Calculated properties

At the r2SCAN meta-GGA level, Ta4N5 [I4/m] shows a 11 component of the elastic stiffness tensor in Voigt notation of 588 GPa, a 12 component of the elastic stiffness tensor in Voigt notation of 145 GPa, a 13 component of the elastic stiffness tensor in Voigt notation of 153 GPa, a 33 component of the elastic stiffness tensor in Voigt notation of 755 GPa, a 44 component of the elastic stiffness tensor in Voigt notation of 142 GPa and a 66 component of the elastic stiffness tensor in Voigt notation of 176 GPa.
At the r2SCAN meta-GGA level, CsKPoO3 [P-3m1] shows a m*_DOS (electrons) of 2.2 m₀, an effective density of states in the conduction band at 300 K of 8.4e+19 per cm³, a spacing of the two lowest CBs of 0.68 eV, a valence-band hole effective mass of 4.5 m₀, a m*_DOS,h of 8.3 m₀ and a valence-band effective DOS at 300 K of 6e+20 per cm³.
At the HSE06 hybrid DFT level, antisite Y on the Cd sublattice in CsYCdSe₃ [Cmcm, #63] (remark: further charges may be stable) shows an E(+/0) - E_VBM of 2.66 eV and an E_CBM - E(+/0) of 0.48 eV.
At the r2SCAN + SOC level, AgAl(SeO₄)₂ [C2/m, #12] shows a spin-orbit-induced spin splitting in the valence band of 0.00 meV, a valence-band linear Rashba/Dresselhaus spin-splitting coefficient of 0.00 eV Å, a conduction-band spin splitting Δ_c of 0.00 meV and a SOC-induced spin-splitting parameter α (conduction band) of 0.00 eV Å.
At the r2SCAN meta-GGA level, double perovskite Cs₂NaScF₆ shows a splitting of the top two valence bands of 0.00 eV.
At the r2SCAN+rVV10 level, Cs₂Ag₂PuSe₄ [C2/m, #12] shows an electron effective mass m* of 6.60 m₀.
As measured, B (phase not stated) has a thermal conductivity of 27.1 W/(m K) (298 K). At the r2SCAN meta-GGA level, alpha-rhombohedral boron (for T = 300 K) shows a lattice thermal conductivity κ_L of 120 W m⁻¹ K⁻¹, a k_L (no isotope scattering) of 140 W m⁻¹ K⁻¹, a phonon thermal conductivity κ_ph in grains of size 100 nm of 37 W m⁻¹ K⁻¹, a lattice thermal diffusivity of 47 mm²/s, an isochoric volumetric heat capacity of 2.49 MJ/(m³ K) and a heat-capacity-weighted anharmonic linewidth-to-frequency ratio in percent of 0.22.
According to HISS+SOC, Sn7Ge9 [P3m1] has a theoretical E_gap of 0.00 eV.
At the r2SCAN meta-GGA level, matlockite-type strontium fluorochloride (for T = 300 K) shows a lattice thermal conductivity κ_L of 3.3 W m⁻¹ K⁻¹, a k_L (no isotope scattering) of 3.3 W m⁻¹ K⁻¹, a phonon thermal conductivity κ_ph in grains of size 100 nm of 2.7 W m⁻¹ K⁻¹, a lattice thermal diffusivity of 1.7 mm²/s, an isochoric volumetric heat capacity of 1.95 MJ/(m³ K) and a heat-capacity-weighted anharmonic linewidth-to-frequency ratio in percent of 2.3.
According to r2SCAN meta-GGA, skutterudite SrRu₄Sb₁₂ has a 11 component of the elastic stiffness tensor in Voigt notation of 194 GPa, a 12 component of the elastic stiffness tensor in Voigt notation of 53.8 GPa and a 44 component of the elastic stiffness tensor in Voigt notation of 43.0 GPa.
According to r2SCAN meta-GGA, BaInAlSi [I4₁, #80] has a V/N of 26.5 Å^3/atom.
At the r2SCAN+DMFT at 600 K with a fixed double counting, paramagnetic level, Y2Fe2C [R-3m] (double counting: fixed, bands: r2scan, kelvin: 600) shows a DMFT-calculated electronic gap of the paramagnet of 0.0 eV, a largest long-time local moment (z component, paramagnetic DMFT) of 0.74 μ_B and a largest instantaneous local magnetic moment along one axis from DMFT of 1.97 μ_B.
According to r2SCAN meta-GGA, CaNiAl₆ [P4/mmm, #123] has an unscreened free-carrier plasma energy ħω_p of 5.25 eV, an unscreened plasma energy (minimum over polarisation directions) of 4.71 eV, a lowest plasmon frequency of 14.69 eV, a solar absorptance of an opaque sample of 40 %, a visible transmittance T_vis at a film thickness of 10 nm of 18 % and a bandwidth of hyperbolic dispersion of 0.00 eV.
According to r2SCAN meta-GGA, MnInCr₄S₈ [F4̄3m, #216] has a magnetization M of 0.55 μ_B/atom.
At the r2SCAN meta-GGA level, ThMgFe₈B₂ [P6/mmm, #191] shows a magnetization M of 1.50 μ_B/atom.
In the lab, HgAl2S4 (I-4) shows a volume of 22.07 Å³/atom (diffraction). According to r2SCAN meta-GGA, defect chalcopyrite HgAl₂S₄ has a V/N of 22.7 Å^3/atom.
At the r2SCAN meta-GGA level, Ir at the Ru position in NbRuPt₂ [P4/mmm, #123] (on 1 of 8 sublattice sites) shows an electronic density of states near the Fermi level (within about 0.4 eV) of 0.555 states/eV per atom.
According to r2SCAN meta-GGA, Rb2KHgF5 [Immm] has an a-axis electron effective mass of 0.60 m₀, an electron effective mass along c of 0.70 m₀ and an electron effective mass along the b axis of 0.80 m₀.
At the r2SCAN with hybrid band edges level, an a-Ti₀.₇Ta₀.₃O₂.₁₅/4H-SiC gate stack (remark: a learned potential made the glass) shows a valence-band edge of 4H-SiC above that of Ti₀.₇Ta₀.₃O₂.₁₅ of 2.01 eV.
At the r2SCAN meta-GGA level, Pu(PO₄)F [Pnma, #62] shows an electron effective mass along the b axis of 7.3 m₀, an a-axis electron effective mass of 8.0 m₀ and an electron effective mass along c of 22 m₀.
According to r2SCAN meta-GGA, Fe₂Ni₃ [I4/mmm, #139] has a ΔH_f of -0.08 eV/atom.
According to r2SCAN + SOC, K₂AsBr₅ [I4mm, #107] has a spin-orbit-induced spin splitting in the valence band of 56 meV, a valence-band linear Rashba/Dresselhaus spin-splitting coefficient of 0.35 eV Å, a conduction-band spin splitting Δ_c of 0.00 meV and a SOC-induced spin-splitting parameter α (conduction band) of 0.10 eV Å.
At the r2SCAN meta-GGA level, Ca₂CuZn₃ [Fmmm, #69] shows a real part of the dielectric constant at a wavelength of 633 nm of -14 and an imaginary part of the dielectric function at 633 nm of 6.2.
According to r2SCAN+rVV10, Ag₂SnTe₃ [Cmc2₁, #36] (for T = 300 K) has a third-order anharmonic force in classically sampled thermal configurations as a percent of the harmonic force of 25, a four-phonon scattering as a percentage of all scattering of heat-carrying phonons of 35 and a coherence contribution to lattice thermal conductivity in percent of 15.